{"compound": "TaAs", "space_group": "I41md", "method": "r2SCAN+rVV10", "volume [Å³/atom]": 17}
{"compound": "K3CuAg2P2", "space_group": "C2/m", "method": "HSE06", "volume [Å³/atom]": 26}
{"compound": "MgGa2", "space_group": "P6_3/mmc", "method": "r²SCAN", "volume [Å³/atom]": 18, "observed": "volume = 19.01 Å³/atom (diffraction)"}
{"compound": "PbSO4", "space_group": "P-3m1", "method": "PBE", "volume [Å³/atom]": 16}
{"compound": "Cu", "space_group": "Fm-3m", "system": "+2.25% biaxial strain in the (001) plane", "method": "SevenNet-l3i5 (machine-learned potential)", "volume [Å³/atom]": 12, "observed": "unstrained Cu (Fm-3m): volume = 11.83 Å³/atom (diffraction)"}
{"compound": "AgAlS2", "space_group": "P3m1", "system": "-0.75% uniaxial strain along [0001]", "method": "r²SCAN", "volume [Å³/atom]": 18, "observed": "unstrained AgAlS2 (P3m1): volume = 18.14 Å³/atom (diffraction)"}
{"compound": "LaAgAu2In4", "space_group": "P4/mmm", "method": "r²SCAN", "volume [Å³/atom]": 24}
{"compound": "BeWO4", "space_group": "F-43m", "method": "LDA", "volume [Å³/atom]": 19}
{"compound": "orthorhombic CsPbBr3", "space_group": "Pnma", "method": "PBE", "volume [Å³/atom]": 42, "observed": "volume = 39.83 Å³/atom (diffraction)"}
{"compound": "Ag2HgSnS4", "space_group": "I-42m", "method": "PBE", "volume [Å³/atom]": 25}
{"compound": "CoSc2CrO6", "space_group": "R3", "method": "PBE", "volume [Å³/atom]": 10}
{"compound": "LiV4O8", "space_group": "I-4m2", "method": "r2SCAN+U", "volume [Å³/atom]": 11}
{"compound": "thortveitite-type Y2Si2O7", "method": "r²SCAN", "volume [Å³/atom]": 13, "observed": "volume = 12.91 Å³/atom (100 K, diffraction)"}
{"compound": "fluorite CdF2", "method": "PBE", "volume [Å³/atom]": 14, "observed": "volume = 13.03 Å³/atom (diffraction)"}
{"compound": "Cu3TaTe2Se2", "space_group": "Cmm2", "method": "r²SCAN", "volume [Å³/atom]": 25}
{"compound": "LiMgBN2", "space_group": "I-4m2", "method": "HSE06", "volume [Å³/atom]": 13}
{"compound": "TlInTeSe", "space_group": "Fmmm", "method": "rev-vdW-DF2", "volume [Å³/atom]": 31}
{"compound": "Nb6RhSn", "space_group": "F4132", "method": "PBE", "volume [Å³/atom]": 18}
{"compound": "Hg2UO4", "space_group": "P2/m", "method": "r2SCAN+rVV10", "volume [Å³/atom]": 17}
{"compound": "NaZnSb", "space_group": "P4/nmm", "method": "PBE", "volume [Å³/atom]": 25, "observed": "volume = 24.61 Å³/atom (diffraction)"}
{"compound": "Sc2CoRh", "space_group": "Fm-3m", "method": "r²SCAN", "volume [Å³/atom]": 16}
{"compound": "YSiI", "space_group": "P-3m1", "method": "r2SCAN+rVV10", "volume [Å³/atom]": 27}
{"compound": "CsSnBrCl2", "space_group": "P4/mbm", "method": "r2SCAN+rVV10", "volume [Å³/atom]": 34}
{"compound": "Ta5Ge3", "space_group": "I4/mcm", "method": "r²SCAN", "volume [Å³/atom]": 16}
{"compound": "SrMg", "space_group": "Pm-3m", "method": "r²SCAN", "volume [Å³/atom]": 37}
{"compound": "scheelite LuNbO4", "space_group": "I4_1/a", "method": "r2SCAN+rVV10", "volume [Å³/atom]": 12}
{"compound": "LiScGe", "space_group": "P-62m", "method": "PBE", "volume [Å³/atom]": 18}
{"compound": "La3Rh4Cu4", "space_group": "Immm", "method": "r²SCAN", "volume [Å³/atom]": 19}
{"compound": "PbBeSiO4", "space_group": "Cc", "method": "r²SCAN", "volume [Å³/atom]": 12}
{"compound": "ThIr2Si2", "space_group": "P4/nmm", "method": "r²SCAN", "volume [Å³/atom]": 17}
{"compound": "rock-salt TiC", "space_group": "Fm-3m", "method": "vdW-DF-cx", "volume [Å³/atom]": 10, "observed": "volume = 10.13 Å³/atom (diffraction)"}
{"compound": "SrNiRuB2", "space_group": "P4/nmm", "method": "r²SCAN", "volume [Å³/atom]": 16}